Computed values

the lutetium yttrium ruthenium silicide LuYRu2Si2 (space group P4mm) was studied in MS-B86bl, where its near-Fermi-level density of states (DOS, window half-width ≈ 0.2 eV) equals 0.566 states/eV per atom.

tungsten trioxide (space group Pbcn) was studied in r2SCAN with HSE06 band edges, where its p-type doping limit above the VBM equals 1.87 eV and its n-type Fermi-level limit below the conduction band edge equals -1.03 eV.

aluminum sulfide (space group I4_1md) was studied in PBEsol0, where its theoretical electronic band gap equals 4.85 eV. When Al2S3 (wurtzite) is measured, the band gap is 4.1 eV (298 K).

the tin gallium oxide Sn2GaO (space group R3m) was studied in DFT (r2SCAN), where its minimum optical phonon frequency ω_min at the Γ point (imaginary modes negative) equals 28.90 cm^-1.

amorphous MoNiP (atomic ratio Mo:Ni:P = 68:18:14) was studied in DFT (r2SCAN) (remark: a learned potential made the glass; not converged), where its absolute thermoelectric power at room temperature equals 1.1 uV/K.

Within r2SCAN+U shifted to the HSE06 gap, the lithium zinc vanadium fluoride LiZnVF6 (space group P321) is found to have a direct absorption edge (α = 1 μm⁻¹) of 3.74 eV, a theoretical E_onset − Eg of 0.05 eV, a direct absorption edge (α = 10 μm⁻¹) of 7.20 eV, a linear absorption coefficient (direct transitions, 589 nm) of 0.00 per μm and an ideal solar cell efficiency η (thickness L = 0.5 μm, direct absorption) of 0.3 %.

Pt2TiAl (space group C2/m) was studied in DFT (r2SCAN), where its Pt-5d N(EF) per eV per Pt atom equals 0.21, its Ti-3d N(EF) per eV per Ti atom equals 0.57 and its Al-3p N(EF) per eV per Al atom equals 0.16.

Within DFT (r2SCAN), CaTaBO5 (space group C2/c) (remark: has imaginary modes; without LO-TO splitting) is found to have a maximum zone-center phonon frequency (no LO-TO splitting) of 1006 cm^-1.

Within r2SCAN+rVV10, La4Sb2Te (space group I-42d) is found to have a shear modulus G of 31 GPa and an elastic modulus of 79 GPa.

Within DFT (r2SCAN), the Y-Th-Ru compound Y2ThRu3 (space group P-3m1) is found to have a color coordinate L* of 73, a colour parameter a* of 0.00, a b* (CIELAB color) of 1 and a chroma in the CIE L*a*b* colour space of 1.

N_O in trirutile-type magnesium tantalate (crystallographic site 4f, (x, y, z) = (0.31, 0.31, 0)) was studied in r2SCAN with HSE06 band edges (remark: further charges may be stable), where its (0/-1) acceptor level above the valence band equals 1.40 eV and its (0/-1) acceptor level below the conduction band equals 3.00 eV.

Within DFT-PBEsol, Fe7Co3PdNi3 (space group P4mm) (+5.4% shear strain between [001] and [100]) is found to have a theoretical electronic band gap of 0.00 eV.

Mobile electrons in hexagonal boron nitride was studied in PBEsol on HSE06 bands (remark: The power factor isn't converged with the carriers' mesh of wavevectors), where its 300 K charge-carrier drift mobility parallel to the a-axis equals 89 cm²/(V s) and its drift mobility along the c axis at room temperature equals 9.1 cm²/(V s).

Within r2SCAN+rVV10, NaGdSe2 (space group R-3m) (at 300 K) is found to have a third-order force as a percentage of the second-order force for classical thermal displacements of 20, a percentage contribution of four-phonon processes to the scattering of heat-carrying phonons of 12 and an off-diagonal contribution to lattice thermal conductivity in percent of 3.

LaAgOTe (space group P4/nmm) was studied in DFT (r2SCAN), where its electric field gradient Vzz at Ag equals -1.88 ×10²¹ V/m², its Ag quadrupolar asymmetry parameter ηQ equals 0.00, its electric field gradient Vzz at La equals 12.4 ×10²¹ V/m², its La quadrupolar asymmetry parameter ηQ equals 0.00, its magnitude of CQ(La) equals 61.9 MHz and its highest NQR transition frequency for La equals 13.3 MHz.

Within hybrid DFT (HSE06), CdAl4Sb4Te (space group R3m) (remark: doubtful) is found to have an electron effective mass of 0.18 mₑ.

the gold tin antimonide AuSnSb (space group P2_13) was studied in PET-OMat-S (machine-learned potential), where its minimum optical phonon frequency ω_min at the Γ point (imaginary modes negative) equals 36.76 cm^-1.

Within r2SCAN+U, the strontium niobium vanadium oxide Sr2NbVO6 (space group I4/m) is found to have a u_rms of Sr along c at 298 K of 0.084 Å, a u_rms,⊥c(Sr, 298 K) of 0.086 Å, a u_rms of Nb along c at 298 K of 0.054 Å, a u_rms,⊥c(Nb, 298 K) of 0.054 Å, a u_rms of V along c at 298 K of 0.054 Å and a u_rms,⊥c(V, 298 K) of 0.056 Å.

Within DFT (r2SCAN), amorphous Si–Al–Ta–O (22.5 at.% Si, 10.1 at.% Al, 2.1 at.% Ta and 65.3 at.% O) (remark: a learned potential made the glass) is found to have an E_form of -2.949 eV per atom.

Within rev-vdW-DF2, MgS (space group F-43m) is found to have a volume per atom of 22.7 Å^3/atom. When MgS (Fm-3m) is measured, the volume is 17.61 Å³/atom (diffraction).

C14 YOs2 was studied in PBE+D3, where its volume per atom equals 17.7 Å^3/atom.

Within r2SCAN+rVV10, elpasolite K2NaScF6 (space group Fm-3m) is found to have a total magnetic moment per atom of 0.00 μB/atom.

Within r2SCAN+rVV10, C9H7ClF3NO4S (space group P-1) is found to have an elastic tensor component C44 of 9.9 GPa, an elastic tensor component C55 of 6.2 GPa, an elastic tensor component C66 of 6.9 GPa, an elastic tensor component C14 of 4.9 GPa, an elastic tensor component C15 of 2.1 GPa and an elastic tensor component C16 of 4.1 GPa.

Sb_Sn in magnesium beryllium tin arsenide MgBeSn2As4 (space group I-4) (2b site (0, 0, 0.5), under growth conditions most favorable to the defect) was studied in r2SCAN+rVV10 with HSE06 band edges, where its ΔHf (EF = E_VBM + Eg/2) equals 0.70 eV.

C3H6KNO5 (space group P2_1/c) was studied in r2SCAN+rVV10, where its band-gap shift per unit pressure equals -51.0 meV/GPa, its theoretical V(dE_g/dV) equals 1.27 eV, its theoretical derivative of the smallest direct gap with respect to ln V equals 1.19 eV and its B equals 24.9 GPa.

Within hybrid DFT (HSE06), a (001)-oriented surface of europium platinum germanide EuPtGe (space group P2_13) (film thickness 9.7 Å) (remark: doubtful: the cells may differ in a second way, such as a distortion that only some of them made, so their differences needn't come from the stated change) is found to have a vacuum work function of 3.76 eV.

BaY2Rh9 (space group R-3m) was studied in DFT (r2SCAN), where its ħω_p (intraband, unscreened) equals 3.50 eV, its smallest principal value of unscreened ħω_p equals 3.10 eV, its lowest plasmon energy equals 10.08 eV, its −ε′/ε″ (633 nm) equals 0.46, its solar absorptance αs (opaque) equals 32 % and its fraction of daylight transmitted by a 10-nm-thick film equals 18 %.

thorium nitride fluoride (space group R-3m) was studied in DFT (r2SCAN), where its enthalpy of formation equals -3.13 eV per atom.

Within DFT (r2SCAN), TiRu5Al4 (space group P4/mmm) (at 2.5 GPa) is found to have a unit-cell edge length a of 2.999 Å, a unit-cell edge length c of 14.88 Å, a density ρ of 8.205 g/cc, an average distance from each atom to its closest neighbor of 2.586 Å, a shortest Ti–X distance (X in the first shell) of 2.609 Å and a maximum distance from Ti to its first-shell neighbors of 2.609 Å.

Within hybrid DFT (HSE06), Ba2UVO6 (space group R-3m) is found to have a largest sphere-integrated V moment magnitude of 1.53 μ_B and a largest sphere-integrated U moment magnitude of 0.90 μ_B.

A (110)-oriented surface of silver magnesium aluminum selenide AgMg2AlSe4 (space group I-42m) (Se-terminated, with 2 Mg beneath, from the bulk band edges) was studied in r2SCAN+rVV10, where its surface ionization energy equals 6.14 eV.

a HfIr3(100) [Pm-3m]/boron nitride (0001) [P6_3/mmc] Schottky contact was studied in r2SCAN+rVV10 with HSE06 band edges (remark: this method failed a lab check: a barrier's change between two metals on one substrate), where its Schottky barrier to the conduction band equals 2.44 eV and its Schottky barrier to the valence band equals 3.08 eV.